Simulation summary

According to r2SCAN, orthorhombic CaAuGa (space group No. 44) has an unscreened plasma energy of the conduction electrons of 4.14 eV, a lowest of the three principal unscreened plasma energies of 2.59 eV, a position of the lowest plasmon resonance of 12.26 eV, a Q_LSP (−ε′/ε″) at 633 nm of 0.15, a solar absorptivity of the opaque material of 41 % and a fraction of daylight transmitted by a 10-nm-thick film of 25 %. According to r2SCAN+rVV10, orthorhombic ZrCoNi2P (space group No. 59) (remark: the magnetic order is undecided) has a magnetic moment per atom of 0.4 μB per atom. At the r2SCAN+rVV10 level, triclinic CsPH (space group No. 1) shows a formation energy relative to the convex hull of 20 meV per atom, an E_coh of 2.66 eV atom⁻¹ and a density of 2.92 g/cm³. At the r2SCAN level, tetragonal Rh5Pd2Zn (space group No. 139) shows a density of 11.73 g/cm³, an average nearest-neighbor distance of 2.681 Å, a lattice parameter a of 3.813 Å, a lattice parameter c of 15.44 Å and a mean bond length between the Rh site and its 12 nearest neighbours of 2.702 Å. According to r2SCAN, tetragonal Sc5Ni4Ir (space group No. 123) has a mean Bader charge on scandium atoms of 1.52 e, a mean Bader charge on nickel atoms of -1.45 e and a mean Bader charge on iridium atoms of -1.79 e. According to HSE06, orthorhombic GaTeI (space group No. 62) has a calculated lowest direct bandgap of 2.40 eV. At the r2SCAN level, a dilute Al solute in θ-TaN (space group P-6m2) (remark: it replaces Ta) shows a solution energy at the solubility limit of 3.43 eV and a volume change of -2.1 Å³ per solute atom. At the r2SCAN level, Dy2O3 (space group P-3m1) shows a volume of 13 Å³/atom. Experimentally, Dy2O3 (Ia-3) has a volume of 15.01 Å³/atom (diffraction). According to r2SCAN+D3(BJ), trigonal Hf2SnS3Se3 (space group No. 156) (remark: without LO-TO splitting) has a highest phonon wavenumber at q = 0 (without LO–TO splitting) of 350 cm⁻¹. At the MACE-MPA-0 (machine-learned potential) level, cubic NbRh2 (space group No. 227) shows a bulk elastic modulus of 209 GPa. According to HSE06 + spin-orbit coupling, n-type carriers in rhombohedral BBO (space group No. 161) has a 300 K Seebeck coefficient when doped to 1e+18 carriers per cubic centimeter of -409 uV/K, a 300 K Seebeck coefficient when doped to 1e+19 carriers per cubic centimeter of -218 uV/K and a 300 K Seebeck coefficient when doped to 1e+20 carriers per cubic centimeter of -71 uV/K. According to r2SCAN+rVV10 shifted to the HSE06 gap, monoclinic Sb3O6TeCl (space group No. 8) has a threshold energy for direct absorption of 1 per micrometer of 4.34 eV, a calculated onset energy in excess of the band gap E_g of 0.54 eV, a threshold energy for direct absorption of 10 per micrometer of 4.64 eV, an absorption coefficient at 589 nm from direct transitions of 0.00 per μm and an ideal solar cell efficiency for a 0.5 μm thick absorber with direct absorption only of 0.0 %.